DFT results

1. A15 V3Si (Pm-3n), at 6 GPa: r2SCAN DOS within ~0.2 eV of EF 1.400 states/eV per atom
2. CaAg2Si2 (I4/mmm), wavelength: 633, thickness: 10: PBE lowest plasma energy ħω_p over all polarisations 4.98 eV, lowest plasmon excitation energy 13.39 eV, plasmonic FOM (−Re ε/Im ε) at 633 nm 0.00, L* 72, photon-energy span of the hyperbolic band 0.00 eV
3. Cl1 Cu4 Nb1 S4 (C2): r2SCAN+rVV10 density ρ 4.33 g/cm³, energy above the lowest-energy combination of other phases 1 meV atom⁻¹
4. Al13 Ce3 Ge6 Ni7 (R3m): r2SCAN heat of formation -0.58 eV per atom
5. PbGeF6 (R-3): r2SCAN density ρ 6.50 g/cm³, energy above the lowest-energy combination of other phases -77 meV atom⁻¹, cohesive energy 4.18 eV per atom
6. Mn1 Na2 O7 P2 (C2/c): r2SCAN+U atomic volume 13.2 Å^3/atom
7. Ag3Bi5Br12 (R3): r2SCAN atomic volume 36.0 Å^3/atom
8. Au3 O4 P1 (C2/c): r2SCAN net magnetization 0.00 μB/atom
9. hexagonal Laves phase NbFe₂, (101̄0) face, 4.1 Å thin film: LDA calculated band-gap energy 0.00 eV
10. Na2 Rb6 S9 Sb2 (P3̄m1): r2SCAN clamped-ion permittivity ε∞ computed with the r2SCAN functional 2.89
11. Ce1 Lu1 O3 (Pnma): r2SCAN+U density ρ 8.35 g/cm³, energy above the lowest-energy combination of other phases 11 meV atom⁻¹
12. TiN (Pm-3m): r2SCAN density ρ 4.41 g/cm³, energy above the lowest-energy combination of other phases 1105 meV atom⁻¹, cohesive energy 5.57 eV per atom, density of states at the Fermi level 0.48 per eV per atom [lab value: TiN (face-centred cubic, Fm-3m): density 5.4 g/cm³ (298 K); TiN (rock-salt, Fm-3m): cohesive energy 6.7 eV per atom]
13. Al1 Ga3 Sb4 (Cm), (010) face, 4.3 Å thin film: PBE+D4 CBM depth below vacuum 3.81 eV
14. Ru3RhGe4 (R3): r2SCAN density ρ 10.04 g/cm³, cohesive energy 5.27 eV per atom, density of states at the Fermi level 0.365 per eV per atom
15. Ni2TiTe2 (R-3m): r2SCAN+rVV10 atomic volume 20.0 Å^3/atom
16. Cs2P2Se6 (Immm): HSE06 bandgap calculated with the HSE06 hybrid functional 1.81 eV
17. Os (P6₃/mmc), at 3 GPa: r2SCAN (ρλ)_ab 6.479 10⁻¹⁶ Ω m², bulk resistivity × MFP, c direction 4.322 10⁻¹⁶ Ω m²
18. B3 N3 P4 Se2 (P3): r2SCAN with independent particles and HSE06's gap, where absorption reaches 1 per μm photon energy at α = 1 × 10⁴ cm⁻¹ 3.39 eV
19. Be1 Ta2 V3 (P6₃/mmc): r2SCAN heat of formation -0.06 eV per atom
20. Au1 In1 Pd2 (P3̄m1): r2SCAN lowest optical phonon frequency at Γ (imaginary shown as negative) 65.78 1/cm, phonon resistivity ρph perpendicular to c at T = 300 K 10.17 μΩ·cm, phonon-induced electrical resistivity in the c direction at 300 K 9.443 μΩ·cm, electron-phonon interaction constant lambda 0.303, conduction-electron mean free path at 300 K 13.47 nm
21. Au2Bi (Fd-3m): anisotropic Eliashberg theory in PBEsol Tc (aniso. Eliashberg) 0.4 K [lab value: superconducting temperature 1.7 K (roughly, by resistivity and heat capacity, on a single crystal)]
22. In2 Se1 Te1 (R3m), atomically thin sheet, 1L nanosheet: PBE+D3(BJ) cleaving energy 0.31 J m⁻²
23. HoNiSb2 (P4/nmm): r2SCAN atomic volume 21.9 Å^3/atom
24. α′-Ag3In (Pm-3m), at 7.5 GPa: LDA atomic volume 16.2 Å^3/atom [lab value: Ag3In (Pm-3m) at ambient pressure: volume 17.79 Å³/atom (diffraction)]